According to HSE06 + spin-orbit coupling, Si0.96875Sn0.03125/Si0.375Ge0.625 on Si(110) has a conduction band offset ΔE_c (positive if lower in the first layer) of 0.154 eV, a valence band offset ΔE_v (positive if lower in the second layer) of -0.527 eV, a calculated E_g(first layer) of 0.948 eV and a calculated E_g(second layer) of 0.575 eV. At the r²SCAN+rVV10 level, KGdS2 in R-3m shows a magnitude of the Gd quadrupole coupling constant of 141 MHz, a highest Gd NQR frequency of 70.3 MHz, a S-site V_zz of 0.035 ×10²¹ V/m², an asymmetry parameter of the electric field gradient at S of 0.29, a magnitude of the S quadrupole coupling constant of 0.059 MHz and a highest S NQR frequency of 0.030 MHz. At the DFT (PBEsol) level, a (110)-oriented TiCoNiGa surface in F-43m (film thickness 4.1 Å) shows an average nearest-neighbor distance of 2.312 angstrom, a vertical distance between the film's topmost and bottommost nuclei of 2.245 angstrom and a shortest interatomic distance of 2.231 angstrom. According to AMSET without the carriers' screening of phonons (r²SCAN's bands fitted to HSE06's, with spin-orbit coupling), Zn2BeO3 in Imm2 has an AMSET-calculated electron mobility μ_e at 600 K of 34 cm2/V·s, an n-type PF_max at 600 K calculated with AMSET of 2.2 μW/(cm K²), an n-type Seebeck coefficient S (10¹⁹ cm⁻³, 600 K, AMSET) of -216 μV/K, a maximum n-type thermoelectric figure of merit at 600 K for an assumed κ_L of 0.11, a second-best-axis μ_n at 600 K computed with AMSET of 35 cm2/V·s and an intrinsic electron–polar-phonon scattering rate at 600 K of 134.1 per ps. According to r²SCAN+rVV10, trigonal Ta2N (11-2-1) on top of trigonal SrMg2N2 (10-11) has a shortest film–substrate distance of 2.08 angstrom and an interface dipole Δ of 2.99 eV. Experimentally, CeRhAs (Pnma) has a bulk modulus of 70 GPa (250 K, synchrotron powder XRD in a diamond anvil cell to 2.5 GPa). At the MS2 level, CeRhAs in Pnma shows a bulk modulus B of 122 GPa. At the r²SCAN+rVV10 level, ordered Cs0.5Rb0.5Po2 in P4/mmm shows a magnitude of the Rb quadrupole coupling constant of 11.6 MHz, a highest Rb NQR frequency of 5.81 MHz, a Po-site V_zz of -152 ×10²¹ V/m² and an asymmetry parameter of the electric field gradient at Po of 0.00. At the r2SCAN meta-GGA level, Ag3FeF8 in P1 shows a shortest Fe–F bond length of 1.88 angstrom and a shortest Ag–F bond length of 2.11 angstrom. At the r2SCAN meta-GGA level, Fe2Pd8Cu in C2/m shows a shortest Fe–Pd bond length of 2.59 angstrom and a shortest Pd–Cu bond length of 2.63 angstrom. According to DFT (PBEsol), Ga5AlPN5 in P3m1 has an enthalpy of formation of -0.55 eV atom⁻¹. According to r²SCAN+rVV10, the (221) surface of Cu2HgSnTe3Se in Cm has a surface energy of 0.48 J m-2. At the DFT (PBEsol) level, IrTaO4 in P2/c shows a softest optical mode frequency at q = 0 (negative if unstable) of 97.21 1/cm. According to r2SCAN meta-GGA, CrPd12Sb3 in P4/mmm has a net magnetic moment μ of 0.00 μB per atom. At the r2SCAN meta-GGA level, MgAlInS4 in P222 shows a reciprocal of the direction-averaged inverse hole effective mass of 1.334 m0, a highest Γ-point phonon frequency of the simulation cell of 458.2 1/cm and a mixing energy relative to MgIn2S4 and MgAl2S4 in the P-42m structure of -4.228 meV atom⁻¹. According to r²SCAN+rVV10, Rb4As3 in Cmcm has a hole effective mass along [001] of 1.3 m0, a b-axis hole effective mass of 5.3 m0 and a m_h* (∥ a) of 9.5 m0. According to GAM, CsTl2OCl in P4/mbm has an enthalpy of formation of -0.90 eV atom⁻¹.